First-principles data

formula  space group  system  method  remark  result  measured
dittmarite-type NH4MnPO4·H2O  -  -  r2SCAN+U+rVV10  -  electron mass (along a) 0.46 m_e; electron mass (along b) 0.48 m_e; electron mass (along c) 0.49 m_e  -
AgZnVO4  I-4, tetragonal  substitutional Nd on the Ag site  r2SCAN with HSE06 band edges  further charges may be stable  zero phonon line (hole capture at charge +1) 2.30 eV; relaxation energy (hole capture at charge +1) 0.54 eV; mean phonon energy (hole capture at charge +1) 77 meV; lower bound on the Huang Rhys factor (hole capture at charge +1) 7.0; classical barrier to nonradiative capture (hole capture at charge +1) 1.43 eV; emission peak if radiative (hole capture at charge +1) 1.76 eV  -
Zr3SnO8  I-42m, tetragonal  -  hybrid DFT (HSE06)  -  calculated band gap 5.62 eV  -
BaPt2Ga4  Immm  -  DFT (r2SCAN)  -  width of hyperbolic range 0.00 eV; mean interband ε2 from 800 to 2500 nm 35  -
Y4MgRh3O12  P-1, triclinic  -  DFT (r2SCAN)  -  density 6.44 g/cm³  -
Hf2SnSe6  P-31m  sheet, 3 layers  rVV10  -  cleavage energy 0.38 J/m2  -
Ga5AlSb3As3  P3m1, trigonal  -  DFT (r2SCAN)  -  elastic constant C44 33.46 GPa; Poisson's ratio (Hill average) 0.246; Vickers hardness (empirical estimate) 5.554 GPa; longitudinal speed of sound in a polycrystal 4.604 km/s; transverse speed of sound in a polycrystal 2.672 km/s; elastic Debye temperature 298.2 K  -
FeAl2  Fddd, orthorhombic  600 K  DFT (r2SCAN)  -  cubic forces at classical thermal displacements percent of harmonic 18; four phonon percent of heat carrying phonons scattering 10; tunnelling percent of conductivity 6  -
chalcopyrite BeSiAs2  -  -  HSE06 + SOC  -  undoped carriers of each sign (900 K) 5e+15 per cm³  -
Ge3Te2Se  P-3m1, trigonal  Se vacancy, at the defect's most favorable μ limit  r2SCAN+rVV10 with HSE06 band edges  further charges may be stable  formation energy with Fermi level at valence band top (charge +2) 2.46 eV; formation energy with Fermi level at valence band top (charge +1) 2.85 eV; formation energy with Fermi level at valence band top (charge 0) 2.67 eV  -
β-Li3TaO4  -  -  DD-RSH-CAM  -  calculated band gap 7.75 eV  smallest direct gap = 4.85 eV (diffuse reflectance)
ThCr2Si2-type BaCo2As2  I4/mmm, tetragonal  -  DFT (r2SCAN)  -  resistivity times mean free path along worst axis 28.7 ×10⁻¹⁶ Ω m²  -
Sr2Pt4Bi3Sb  P-4m2, tetragonal  -  hybrid DFT (HSE06)  -  calculated band gap with spin-orbit coupling 0.00 eV  -
LaMoO3  Pnma, orthorhombic  -  hybrid DFT (HSE06)  -  calculated least direct gap 2.59 eV; density 7.16 g/cm³; energy above competing phases 46 meV/atom  -
Nd3CuGeS7  P63, hexagonal  300 K  DFT (r2SCAN)  -  lattice thermal conductivity 2.4 W/(m K); isotopically pure lattice thermal conductivity 2.5 W/(m K); lattice thermal conductivity in 100 nm grains 1.6 W/(m K); lattice thermal diffusivity 1.4 mm²/s; isochoric heat capacity 1.72 MJ/(m³ K); heat capacity weighted anharmonic linewidth percent of frequency 1.7  -
SrAl2Ge2O8  C2/c, monoclinic  -  DFT (r2SCAN)  -  nearest neighbours (Ge–O) 1.72 Å; nearest neighbours (Al–O) 1.73 Å; nearest neighbours (Sr–O) 2.44 Å  -
Ti6CrRu5  Immm, orthorhombic  -  DFT (r2SCAN)  -  field gradient Vzz (Cr) -0.42 ×10²¹ V/m²; field gradient's asymmetry (Cr) 0.02; quadrupole coupling size (Cr) 1.53 MHz; highest NQR line (Cr) 0.765 MHz  -
Cu3Sn(PO4)4  Pm  (100) surface, ending in 3 O over Cu, from the bulk band edges  DFT (r2SCAN)  -  surface electron affinity 7.66 eV  -
Ba3MgO  Pm-3m, cubic  -  r2SCAN+rVV10  -  volume 34.5 Å³/atom  -
Zr2PtP  P21/m, monoclinic  -  DFT (r2SCAN)  -  unscreened plasma energy of free electrons 3.00 eV; least unscreened plasma energy over polarisations 2.04 eV; lowest plasmon 17.40 eV; sunlight absorbed by an opaque piece 49 %; daylight through a 10 nm film 29 %; width of hyperbolic range 0.00 eV  -
β-K2Te2  P63/mmc, hexagonal  -  r2SCAN+rVV10  without LO-TO splitting  highest zone-center phonon 175 cm-1  -
Sc5Au4Ga  P4/mmm, tetragonal  -  DFT (r2SCAN)  -  interband ε2 (0.5 eV) 89; interband ε2 (0.75 eV) 30; interband ε2 (1 eV) 17; interband ε2 (1.25 eV) 14; interband ε2 (1.5 eV) 13; interband ε2 (2 eV) 10  -
TiVAs2  P-3m1  -  DFT (r2SCAN)  -  magnetic moment 0.00 μB/atom  -
B19 MoRh  Pmma  +2% biaxial strain in the (100) plane  DFT-PBEsol  -  density of states within about 0.2 eV of the Fermi level 0.852 states/eV per atom; mean Fermi velocity 4.618 10⁵ m/s; energy relative to the unstrained cell 18.69 meV/atom; mean in-plane stress, positive in tension 10.12 GPa  -